r2SCAN gives ScNb in P21/m a mass density of 5.54 g cm⁻³.

r2SCAN predicts that Y2CoZn in P4/mmm has a DOS at the Fermi level of 0.56 per eV per atom.

Experiment gives CuFeO2 (R-3m) an ordered moment of 4.4 μB (for Fe, by neutron diffraction). r2SCAN predicts that delafossite CuFeO2 in R-3m has a max. atomic spin moment m_s of 4.042 μB.

r2SCAN gives trigonal K3NaP2O6F2(10-10) in P-3m1 (top layer half a plane of KNa, then 2 O, from the bulk band edges) a surface electron affinity (EA) of -0.5 eV.

r²SCAN+rVV10 predicts that rhombohedral KGdTe2 in R-3m has a one-dimensional r.m.s. amplitude of vibration of potassium atoms at 298 K of 0.139 Å, a one-dimensional r.m.s. amplitude of vibration of gadolinium atoms at 298 K of 0.105 Å and a one-dimensional r.m.s. amplitude of vibration of tellurium atoms at 298 K of 0.106 Å.

HSE06+SOC predicts that electrons as charge carriers in cubic NiAs2 has a thermopower at 600 K for a doping level of 1e+18 cm⁻³ of 49 μV/K, a thermopower at 600 K for a doping level of 1e+19 cm⁻³ of 49 μV/K, a thermopower at 600 K for a doping level of 1e+20 cm⁻³ of 48 μV/K and a thermopower at 600 K for a doping level of 1e+21 cm⁻³ of 12 μV/K.

r2SCAN predicts that HfAg4Zn5 in P4/mmm has an average Bader volume of Hf of 16.6 Å³, an average Bader volume of Ag of 17.9 Å³ and an average Bader volume of Zn of 14.3 Å³.

r2SCAN predicts that Li4BaAs2 in R-3m has a splitting of the top two valence bands of 0.00 eV.

r2SCAN gives Sc3PbC in Pm-3m a C_abs/V of a small sphere in water (400–700 nm) of 12 μm²/μm³ and a C_abs/V of a small sphere in water (700–1350 nm) of 3.2 μm²/μm³.

r2SCAN predicts that MoCr5 in Cmmm has a Fermi-level DOS projected onto Mo 4d orbitals (per eV per Mo atom) of 0.20 and a Fermi-level DOS projected onto Cr 3d orbitals (per eV per Cr atom) of 0.13.

PBEsol gives tetragonal AuAgIn(110) in I4mm (4.5 Å film) a γ_surf of 0.8 J/m^2.

PET-OMAD-S (machine-learned potential) gives the (100) surface of TiIrAl2 in I-4m2 (11.7 Å film) a γ_surf of 1.8 J/m^2.

r2SCAN gives As on O's site in amorphous ZrO2 (mean over sites) (remark: the same calculation in HSE06 failed its lab check; a learned potential made the glass) a (0/+) level relative to the valence band maximum of 2.94 eV, a (-/0) level relative to the valence band maximum of 2.52 eV and a (-/+) level relative to the valence band maximum of 2.73 eV.

r2SCAN predicts that monoclinic PdAu6Zn2 in C2/m has a DOS at the Fermi level of 0.26 per eV per atom.

r2SCAN predicts that monoclinic La6GeTe3S2 in C2/m (+1.2% uniaxial strain along [010]) has a unit cell dimension a of 7.550 Å, a b-axis lattice constant of 13.27 Å, a length of lattice vector c of 7.834 Å, a mass density of 6.059 g cm⁻³, a mean nearest-neighbor separation of 3.067 Å and a shortest La–neighbor distance in the first coordination shell of 2.993 Å.

r2SCAN gives tetragonal Th3AlC3(001) in P4/mmm a γ_surf of 1.2 J/m^2.